## YPO4 (yttrium orthophosphate) in No. 14
r²SCAN results
remark: without LO-TO splitting
ω_max(Γ): 1108 1/cm
experimental value: YPO4 (I41/amd): highest zone-centre phonon 1056 cm⁻¹ (295 K, micro-Raman)